Simulation summary

- monoclinic C6H4Br2S (P2_1/c): r2SCAN+rVV10 bulk modulus B 11 GPa
- rhombohedral Ga1 Ir2 Y4 (R-3m): r2SCAN meta-GGA bulk modulus B 95 GPa
- wolframite-type MgWO4 (P2/c): r2SCAN meta-GGA bulk modulus B 149 GPa [measured: bulk modulus 144 GPa (single crystal, high-pressure single-crystal diffraction of Macavei and Schulz)]
- tetragonal Cu1 F5 Fr2 (P4/mmm): DFT (PBEsol) (remark: doubtful) bulk modulus B 24 GPa
- trigonal Al8 Ca1 Mg3 (P3m1): r2SCAN meta-GGA bulk modulus B 66 GPa
- CdSnSTe (Pmm2): DFT (PBEsol) bulk modulus B 38 GPa
- tetragonal Ba3 Mn2 S6 (I4/mmm): r2SCAN+rVV10 bulk modulus B 55 GPa
- rhombohedral Bi1 Ca1 O6 Rh2 (R3): r2SCAN meta-GGA bulk modulus B 154 GPa
- YAu4ZnAl2 (R-3m): r2SCAN meta-GGA bulk modulus B 112 GPa
- tetragonal Ag4 Pd1 Y5 (P4/mmm): r2SCAN meta-GGA bulk modulus B 76 GPa
- orthorhombic Br2 Cl2 Li2 Mg1 (Cmmm): PET-MAD-S 1.6 (machine-learned potential) bulk modulus B 25 GPa
- monoclinic O12 P4 Rb1 Y1 (P2_1/c): r2SCAN meta-GGA bulk modulus B 63 GPa